DFT results

r2SCAN run on BaZn3As3 in Pm-3n finished: real part of the relative permittivity at 633 nm = 8.1, Im(ε) at 633 nm = 2.8
DD-RSH-CAM run on Ba2SrWO6 in C2/m, O vacancy, site 8j at 0.04 0.27 0.32 (remark: further charges may be stable) finished: (+/2+) double donor level above the valence band = 4.56 eV, (+/2+) double donor level below the conduction band = 1.05 eV, (0/+) donor level above the valence band = 5.05 eV
r2SCAN run on ThTa4O12 in I4/mmm finished: E above hull = 57 meV per atom, E_coh per atom = 7.47 eV per atom, density ρ = 7.96 g cm⁻³, energy of formation including the spin-orbit interaction = -3.235 eV per atom
r2SCAN run on Ta2V2AuC3 in P6_3/mmc finished: magnitude of the V quadrupole coupling constant = 1.57 MHz, highest zero-field quadrupole resonance frequency of the V nuclei = 0.335 MHz
r2SCAN+rVV10 run on CoBTe3 in P4/nmm finished: ΔEf = 0.17 eV per atom
PBEsol run on BaMoRuAs2 in I-4m2 finished: density of electronic states g(E) within roughly 0.2 eV on either side of the Fermi level = 0.932 states/eV per atom, GH = 22.89 GPa, VRH-averaged elastic modulus E = 62.97 GPa, C11 = 123.4 GPa, C12 = 77.74 GPa, C13 = 69.07 GPa
TM run on IrZn6 in Fm-3m finished: V/N = 14.8 Å3/atom
r2SCAN run on Na2UF8 in I4/mmm finished: V/N = 14.4 Å3/atom
r2SCAN+SOC run on La2PtAu3Al4 in P-4m2, neutral Au on the La site, 30-atom cell finished: density of electronic states g(E) within roughly 0.4 eV on either side of the Fermi level = 0.474 states/eV per atom
r2SCAN+U run on Ba2VO3F in Pmmn finished: mh* (∥ b) = 2.1 mₑ, hole mass along the a-axis = 3.3 mₑ
r2SCAN+DMFT at 600 K with no U on the anions run on TiNbO4 in P2_12_12, double counting: following, bands: r2scan, kelvin: 600, wavelength: 5000 finished: energy gap of the paramagnetic phase in the DMFT optical-response calculation = 0.0 eV, DMFT-calculated reflectivity R at λ = 5000 nm = 73 %, absorption coefficient at a wavelength of 5000 nm from dynamical mean-field theory = 16.7 per μm, DMFT optical conductivity integrated up to 0.5 eV, normalized to the band-structure value = 61 %, α_sol (flat surface, DMFT) = 75 %, DMFT luminous transmittance of a 10 nm thick metallic film = 87 %
a search for hops corrected in HSE06 (with a learned potential, which alone relaxed some or all structures) run on ilmenite-type magnesium metagermanate, ion: Cu, by: interstitial, directions: 1 finished: Em (Cu_i, lowest-barrier path, HSE06) = 0.919 eV
vdW-DF run on Pb3Ge3Si2 in R3m finished: density of electronic states g(E) within roughly 0.2 eV on either side of the Fermi level = 0.288 states/eV per atom
HSE06 run on In3AlAs2Sb2 in P3m1, (11-20) surface, 8.8 Å film finished: calculated band gap = 1.63 eV
WC run on YTeH in P63/mmc finished: V/N = 19.1 Å3/atom
r2SCAN run on Ba2Ta5O9 in P4/mmm finished: incompressibility = 207 GPa
SevenNet-0 (machine-learned potential) run on Ni3Fe in Pmmn, -3% biaxial strain in the (001) plane finished: V/N = 10.6 Å3/atom [measured: unstrained Ni3Fe (Pm-3m): volume = 11.14 Å³/atom (diffraction)]
r2SCAN run on Hf2Cu2Zn15 in R-3m finished: interband contribution to ε2 at 3 eV = 21, interband contribution to ε2 at 5 eV = 7.5
r2SCAN run on Sc4Cu2AgAl in R-3m finished: ρλ product along the least favorable axis = 17.6 ×10⁻¹⁶ Ω m²
r2SCAN run on TiW in P2_1/m finished: density of states at the Fermi energy = 1.34 per eV per atom
r2SCAN run on NbPd2Zn3 in P4/mmm finished: shear modulus = 56.5 GPa, Young's modulus = 152 GPa, transverse contraction ratio = 0.34, density ρ = 9.52 g cm⁻³, hydrostatic bulk modulus = 158 GPa, universal elastic anisotropy index = 2.4
r2SCAN run on crystalline WC deposited on a-HfO2, with 7 O/nm² at the interface (remark: a learned potential made the glass) finished: work function of the metal surface exposed by separating the interface = 5.643 eV
r2SCAN+rVV10 run on C10H12N2O3S in P-1 finished: zz component of the S electric-field-gradient tensor in its principal axis system = 20.0 ×10²¹ V/m², η of the EFG at S = 0.82, magnitude of the S quadrupole coupling constant = 33.6 MHz, highest zero-field quadrupole resonance frequency of the S nuclei = 18.6 MHz
r2SCAN run on Sc2AuZn2 in I4mm finished: real part of the relative permittivity at 633 nm = -3.6, Im(ε) at 633 nm = 25
HSE06+SOC run on InGeTe3 in P-31m finished: undoped conductivity σ divided by scattering time τ at 600 K = 0.0025 ×10¹⁸ per Ω m s, undoped conductivity σ divided by scattering time τ at 900 K = 0.067 ×10¹⁸ per Ω m s
r2SCAN run on La2PdZn3Ge4 in P-4m2 finished: ρλ product along the least favorable axis = 52.9 ×10⁻¹⁶ Ω m²
r2SCAN+rVV10 run on Ag2AuNpCl8 in P-1 finished: ΔE to next VB (same spin) = 0.36 eV
r2SCAN run on Mg3Nb6O11 in P-3m1 finished: Froehlich coupling parameter of the electron polaron = 1.10, electron polaron binding energy Ep = 84 meV, polaron effective mass m*p (electron) = 1.5 mₑ, Frohlich coupling strength for holes = 1.38, polaronic binding energy of a hole = 106 meV, m* (hole polaron) = 2.5 mₑ
r2SCAN run on MgZnO2 in I-42d, at 300 K finished: cubic anharmonicity of the forces at classical thermal amplitudes as a percentage of the harmonic term = 20, Γ_4ph as a percentage of Γ_total for heat-carrying phonons = 5, percentage contribution of tunneling to thermal conductivity = 1
r2SCAN run on Gd2WO6 in P2/c, at 600 K finished: upper cut-off frequency enclosing 50% of the integrated spectral thermal conductivity κ(ω) for 100 nm grains = 58 cm⁻¹, upper cut-off frequency enclosing 90% of the integrated spectral thermal conductivity κ(ω) for 100 nm grains = 244 cm⁻¹
r2SCAN, with independent particles run on FeNi6 in R-3 finished: extinction coefficient k of the film at 248 nm = 1.91, 248 nm refractive index (RI) of the film = 1.25
r2SCAN+rVV10 run on hexagonal Co(0001) on top of hexagonal Hf2S(0001) finished: W_sep = 4.54 J m-2, minimum atom–atom distance between film and substrate = 2.48 Å, work function difference (film minus the substrate) = 0.40 eV